| Crystal | Symmetry | Case | Method | Result | measured |
|---|---|---|---|---|---|
| Sc12Co5Sn | Immm, orthorhombic | - | DFT-r2SCAN | energy above hull 0.0 meV/atom; cohesive energy 4.46 eV/atom; states at Fermi level 0.55 per eV per atom; unenhanced Sommerfeld coefficient 23.6 mJ/(mol K²); density 4.51 g/cm³; formation energy with spin-orbit coupling -0.286 eV/atom | - |
| B1 hafnium carbide (HfC) | - | - | r2SCAN, harmonic | vibrational entropy at 298 K by r2SCAN 39.8 J/(mol K); highest phonon at Γ without the LO shift by r2SCAN 421 cm⁻¹; most imaginary phonon (negative, or 0 if there is none) by r2SCAN 0 cm⁻¹; lowest optical phonon at Γ (negative if imaginary) by r2SCAN 421 cm⁻¹; mean phonon frequency by r2SCAN 362 cm⁻¹; zero-point energy by r2SCAN 67.3 meV per atom | standard entropy = 40.1 J/(mol K) (298 K) |
| Sc6Fe2Pd | Immm, orthorhombic | - | DFT-r2SCAN | energy above hull 84 meV/atom; cohesive energy 4.37 eV/atom; states at Fermi level 0.92 per eV per atom; unenhanced Sommerfeld coefficient 19.53 mJ/(mol K²); density 4.56 g/cm³ | - |
| CoCrS3 | P21/m, monoclinic | - | DFT-r2SCAN | isochoric heat capacity (50 K) 13.0 J/(mol K); isochoric heat capacity (100 K) 47.5 J/(mol K); isochoric heat capacity (200 K) 92.5 J/(mol K); isochoric heat capacity (298 K) 108.5 J/(mol K); isochoric heat capacity (600 K) 120.5 J/(mol K); isochoric heat capacity (1000 K) 123.0 J/(mol K) | - |
| BiTiSbO6 | P312, trigonal | - | DFT-r2SCAN | isochoric heat capacity (50 K) 33.3 J/(mol K); isochoric heat capacity (100 K) 72.0 J/(mol K); isochoric heat capacity (200 K) 135.9 J/(mol K); isochoric heat capacity (298 K) 171.9 J/(mol K); isochoric heat capacity (600 K) 207.9 J/(mol K); isochoric heat capacity (1000 K) 218.7 J/(mol K) | - |
| CoSb3 crystal | - | - | DFT-r2SCAN | volume change on forming from the elements -11.9 %; heat of formation -57.6 kJ/mol; energy above competing phases -28.8 kJ/mol | - |
| NbSn | I4/mmm, tetragonal | uniaxial strain ε = +0.8% along [001] | PBEsol+DMFT | electronic heat capacity coefficient γ 4.456 mJ/(mol K²) | - |
| HoFe6Ge6 | Cmcm | - | DFT-r2SCAN | energy above hull 0.0 meV/atom; states at Fermi level 0.35 per eV per atom; unenhanced Sommerfeld coefficient 10.8 mJ/(mol K²); density 8.42 g/cm³; net moment without 4f moments 0.00 μB per formula unit | - |